* sulphur trioxide (P21/c, monoclinic): r2SCAN+rVV10 valence-band hole effective mass at an angle of 4° to the reciprocal axis c* 3.1 m_e, mh* along b 5.3 m_e, effective hole mass along a direction 4° from the a axis 9.6 m_e
* Pd7As2Se2 (C2/m): r²SCAN reflectivity at 450 nm 47 %, reflectivity at 550 nm 50 %, reflectivity at 633 nm 56 %, reflectivity at 650 nm 57 %
* V3AlBi (I4/mmm, tetragonal): r2SCAN+rVV10 maximum local magnetic moment 1.57 μB, saturation magnetization 0.00 T, unsigned degree of spin polarisation at EF 0.00 %
* Rb4AgBr3 (Cmmm, orthorhombic): r2SCAN+rVV10 CBM effective mass 0.70 m_e
* MgZn3Te4 (P-43m, cubic): r²SCAN (remark: without LO-TO splitting) ω_max(Γ) 267 cm⁻¹
* C4H4Br2O4 (P21/c, monoclinic): r2SCAN+rVV10 energy above hull (E_hull) 145 meV atom⁻¹, cohesive energy Ec 4.54 eV/atom, density ρ 2.62 g cm⁻³
* Zr2TcIr (Fm-3m, cubic): r²SCAN free-carrier plasma frequency 3.89 eV, root-mean-square Fermi velocity 6.73 ×10⁵ m/s, resistivity–mean free path product (ρλ) 23.3 ×10⁻¹⁶ Ω m²
* K3Tb2TmSe6 (C2/m, monoclinic): r2SCAN+rVV10 n-type DOS effective mass 1.4 m_e, effective DOS Nc (T = 300 K) 4e+19 cm⁻³, energy distance from the lowest conduction band to the next 0.39 eV, hole mass 0.69 m_e, density-of-states mass md* for holes 1.3 m_e, effective density of states in the valence band at 300 K 3.9e+19 cm⁻³
* PrFe4As12 (Im-3), neutral As-on-Fe antisite, 34-atom cell: vdW-DF2 (remark: doubtful) total spin magnetic moment of the cell 4.994 μB
* Mn3Ge (I4mm): r²SCAN 3d-projected electron count per Mn site in the occupied bands 5.7, Mn 3d-band center vs. EF (occupied states) -2.70 eV, 4s-projected electron count per Ge site in the occupied bands 1.5, Ge 4s-band center vs. EF (occupied states) -9.65 eV, 4p-projected electron count per Ge site in the occupied bands 3.5, Ge 4p-band center vs. EF (occupied states) -4.00 eV
* Ag2FeSnS4 (Fmm2, orthorhombic), under biaxial strain of +1% in the (001) plane: GGA-PBEsol average volume per atom 21.9 Å³/atom; vs experiment: unstrained Ag2FeSnS4 (I-42m): volume 22.57 Å³/atom (diffraction)
* V2PdCuS4 (P-3m1): TM (remark: doubtful: it includes the strain energy of another functional's geometry) E_form -0.73 eV/atom